Calculated properties

We ran r²SCAN+U on BaCr2(P2O7)2 [P-1] and found that its E_hull is 0.0 meV per atom and its density is 3.54 g/cm^3.

In experiments on InP (cubic -43m, F-43m), the density is 4787 kg/m³, or 4.787 g/cm³. In experiments on InP (zincblende, F-43m), the cohesive energy is 3.36 eV per atom. We ran r²SCAN+rVV10 on WZ InP and found that its E_hull is 0.0 meV per atom, its cohesive energy (E_coh) is 3.44 eV/atom and its density is 4.75 g/cm^3.

When Sb2O5 (C2/c) is measured, the cohesive energy is 4.2 eV per atom, the density is 6.7 g/cm³ and the formation enthalpy is -971.9 kJ/mol, or -1.439 eV/atom (298 K, Barin thermochemical tables). When Sb2O5 [C2/c] is calculated with r2SCAN, the E_hull is 0.0 meV per atom, the cohesive energy (E_coh) is 4.17 eV/atom, the density is 6.65 g/cm^3 and the formation enthalpy with spin-orbit coupling is -1.403 eV/atom.

When MgHgCd2Se4 [I-42m] is calculated with r²SCAN+rVV10, the E_hull is 18 meV per atom, the cohesive energy (E_coh) is 2.78 eV/atom, the density is 5.70 g/cm^3 and the formation enthalpy with spin-orbit coupling is -0.778 eV/atom.

When Na2Pb3PuSe6 [C2/m] is calculated with r²SCAN+rVV10, the E_hull is 8 meV per atom, the cohesive energy (E_coh) is 3.72 eV/atom and the density is 7.04 g/cm^3.

When Ru(CO)6(BF4)2 [I4/m] is calculated with r²SCAN+rVV10, the E_hull is 47 meV per atom, the cohesive energy (E_coh) is 5.67 eV/atom and the density is 2.56 g/cm^3.

Measurements on CrSi (P213) find a density of 5.38 g/cm³ (B20). When FeSi-type CrSi is calculated with r2SCAN, the E_hull is 70 meV per atom, the cohesive energy (E_coh) is 4.25 eV/atom and the density is 5.39 g/cm^3.

When Cs3SrPb2F9 [P-3m1] is calculated with r2SCAN, the E_hull is 16 meV per atom, the cohesive energy (E_coh) is 4.18 eV/atom, the density is 5.33 g/cm^3 and the formation enthalpy with spin-orbit coupling is -2.970 eV/atom.